Formula & Symmetry & System & Method & Remark & Result & measured \\
\hline
wurtzstannite copper zinc tin sulphide & - & - & HSE06 + spin-orbit coupling & - & undoped Seebeck coefficient (900 K) -447 μV/K & - \\
Ag2MgGeO4 & I-4 & Al on Mg's site, in equilibrium with the phases into which the crystal would decompose & r2SCAN with HSE06 band edges & further charges may be stable & formation energy with Fermi level at valence band top (charge +1) -1.04 eV; formation energy with Fermi level at valence band top (charge 0) 0.89 eV & - \\
gamma-copper divanadate & - & - & DFT (r2SCAN) & - & bulk over shear modulus 1.99; longitudinal sound speed 5.53 km/s; transverse sound speed 3.03 km/s; mean sound speed 3.38 km/s; Debye temperature 438 K; minimum lattice thermal conductivity 1.2 W/(m K) & - \\
cubic K$_2$LiSb & F-43m, No. 216 & - & TASK & - & electron effective mass 0.24 m_e & - \\
sperrylite (platinum diarsenide) & - & (100)-oriented surface, outermost layer As, subsurface Pt, from the bulk band edges & hybrid DFT (HSE06) & - & surface electron affinity 4.89 eV & - \\
rhombohedral In$_8$GaBi$_6$ & R-3, No. 148 & - & r2SCAN+rVV10 & - & electrons per atom (filled shells, Bi 6s) 1.7; band centre from the Fermi level (filled shells, Bi 6s) -10.89 eV; electrons per atom (filled shells, Bi 6p) 3.2; band centre from the Fermi level (filled shells, Bi 6p) -2.97 eV & - \\
orthorhombic MnRh$_6$Zn$_5$ & Cmmm, No. 65 & - & DFT (r2SCAN) & - & shear modulus 84.4 GPa; Young's modulus 221 GPa; Poisson ratio 0.31; density 10.4 g/cm³; hydrostatic bulk modulus 192 GPa; universal anisotropy index 0.82 & - \\
Cs3Sb2Br9 & P-3m1 & - & DFT (r2SCAN) & - & lattice constant a 7.976 Å; lattice constant c 9.791 Å & a = 7.902, c = 9.712 Å (layered vacancy-ordered perovskite, 300 K, powder XRD) \\
tetragonal ordered MgSn$_{0.5}$Si$_{0.5}$P$_2$ & I-4, No. 82 & Sn$_\text{Mg}$ center, site 2a at 0 0 0 & r2SCAN with HSE06 band edges & - & unpaired electrons (charge +2) 0.00; unpaired electrons (charge +1) 1; unpaired electrons (charge 0) 0.00 & - \\
orthorhombic Ta$_3$Pd (100) & Cmmm, No. 65 & 8.6 Å film & r2SCAN+SOC & - & work function 4.00 eV & - \\
SnSe1.848O0.152 & P-3m1 & random alloy & r2SCAN+rVV10 & - & mixing energy 28.0 meV/atom; interaction parameter 0.600 eV per shared site; density 5.74 g/cm³; volume above Vegard's law 2.6 % & - \\
MnTi2SbO8 & Cmmm & - & r2SCAN+U & - & Neel temperature 9.1 K; mean field temperature 40 K; Curie Weiss temperature -45 K; magnon bandwidth 5.2 meV; fastest magnon speed 5.0 km/s & - \\
monoclinic Ba$_3$Zn$_6$Si$_4$TeO$_{20}$ (010) & C2/m, No. 12 & outermost layer half a layer of O, subsurface Ba$_3$TeO$_4$, from the bulk band edges & hybrid DFT (HSE06) & - & surface ionization energy 6.33 eV & - \\
Sc3TaN4 & Cmmm & - & DFT (r2SCAN) & - & wavelength (dip in reflectance) 500 nm; reflectance (dip in reflectance) 4 % & - \\
TiNbAlC & P-6m2 & - & DFT (r2SCAN) & - & resistivity at 300 K 23.1 μΩ cm & TiNbAlC (P63/mmc): resistivity = 78 μΩ cm (300 K) \\
monoclinic ordered Cd$_{0.5}$Hg$_{0.5}$Se$_{0.25}$S$_{0.5}$Te$_{0.25}$ & Pm, No. 6 & +1% uniaxial strain along [010] & SevenNet-l3i5 (machine-learned potential) & - & lowest optical phonon at the zone centre (negative if imaginary) 18.49 cm⁻¹ & - \\
orthorhombic Sr$_3$ZnGa & Cmcm, No. 63 & - & r2SCAN+rVV10 & - & width of hyperbolic range 0.00 eV; mean interband ε2 from 800 to 2500 nm 36 & - \\
alpha-gold monoselenide & C2/m, No. 12 & - & r2SCAN + spin-orbit coupling & The undoped crystal's own electrons and holes change the coefficient by 10 μV/K or more up to 10²¹ per cm³ at 300 K, up to 10²¹ at 600 K and up to 10²¹ at 900 K, and the second set's often at heavier doping and lower temperature too. Those values, of which some even have their sign reversed, hang on the overlap, and on giving electrons and holes the same relaxation time. r2SCAN can close a real gap. HSE06 gives these bands no gap & undoped Seebeck coefficient (600 K) -12 μV/K; undoped Seebeck coefficient (900 K) -21 μV/K & - \\
Li2ReO3 & R-3c & - & DFT (r2SCAN) & - & spontaneous polarisation 0.0 μC/cm² & - \\
tetragonal Ca$_2$Ni$_4$GaSi$_3$ & P-4m2, No. 115 & - & DFT (r2SCAN) & - & unscreened plasma energy of free electrons 4.82 eV; least unscreened plasma energy over polarisations 3.98 eV; lowest plasmon 16.09 eV; plasmonic quality −ε1/ε2 at 633 nm 0.46; sunlight absorbed by an opaque piece 34 %; daylight through a 10 nm film 35 % & - \\
R-3m B6As(10-11) on Fm-3m CaTe(100) & - & - & r2SCAN+rVV10 & - & work of separation 0.759 J/m²; shortest distance across 2.28 Å; interface dipole 2.70 eV & - \\
tetragonal MgHfN$_2$ & I4$_1$/amd, No. 141 & positive charge carriers (holes) & HSE06 + spin-orbit coupling & - & Seebeck coefficient at 300 K (doping 1e+18 per cm³) 473 μV/K; Seebeck coefficient at 300 K (doping 1e+19 per cm³) 279 μV/K; Seebeck coefficient at 300 K (doping 1e+20 per cm³) 113 μV/K; Seebeck coefficient at 300 K (doping 1e+21 per cm³) 44 μV/K & - \\
PbCl2-type barium dibromide & - & - & HSE06+D3 & - & calculated least direct gap 5.32 eV & - \\
trigonal Au$_2$TiF$_6$ & P-31m, No. 162 & - & hybrid DFT (HSE06) & doubtful: it relaxed to a cell whose proportions differ from the given one's by over 8% & volume 15.1 Å³/atom & - \\
tetragonal Mg$_{30}$NbVO$_{32}$ & P4/mmm, No. 123 & - & r2SCAN+U & - & volume 9.4 Å³/atom & - \\
tetragonal KLaTiO$_4$ & P4/nmm, No. 129 & - & DFT (r2SCAN) & - & electronic permittivity 4.17; ionic permittivity 19.7; refractive index 2.04; birefringence 0.106; reflectance below the gap 0.117; electronic polarisability 12.2 Å³ per formula unit & - \\
chalcopyrite zinc silicon diarsenide & - & Si$_\text{i}$ center & r2SCAN with HSE06 band edges & - & zero phonon line (hole capture at charge +1) 0.91 eV; relaxation energy (hole capture at charge +1) 0.20 eV; mean phonon energy (hole capture at charge +1) 26 meV; lower bound on the Huang Rhys factor (hole capture at charge +1) 7.9; classical barrier to nonradiative capture (hole capture at charge +1) 0.61 eV; emission peak if radiative (hole capture at charge +1) 0.71 eV & - \\
tetragonal K$_2$ZnMo$_2$O$_8$ & P-4, No. 81 & - & hybrid DFT (HSE06) & - & calculated least direct gap 5.51 eV & - \\
cubic YAuZnIn & F-43m, No. 216 & on the lattice of ScAuZnIn & DFT-PBEsol & - & density of states within about 0.2 eV of the Fermi level 0.284 states/eV per atom; mean Fermi velocity 9.478 10⁵ m/s; Drude plasma energy (mean over directions) 6.086 eV; resistivity times mean free path, ρλ (mean over directions) 13.11 10⁻¹⁶ Ω m² & - \\
CdI2-type germanium(II) iodide & - & - & r2SCAN0 & - & formation energy -0.30 eV/atom & formation enthalpy = -88.002 kJ/mol (298 K) \\
tetragonal ordered Mg$_{0.4}$Cd$_{0.2}$Zn$_{0.4}$Te & I-4m2, No. 119 & - & hybrid DFT (HSE06) & - & magnetic moment 0.00 μB/atom & - \\
tetragonal NiPdZnAl & P4mm, No. 99 & - & DFT (r2SCAN) & - & formation energy -0.60 eV/atom & - \\